Calculations on K₅PaS₅ in #12 with HSE06 yield a calculated band gap of 3.2 eV. Calculations on bismuth orthoniobate (BiNbO₄) in #13 with HSE06 yield a calculated least direct gap of 3.32 eV. In experiments on BiNbO4 (P-1), the band gap is 3.36 eV (powder, diffuse reflectance).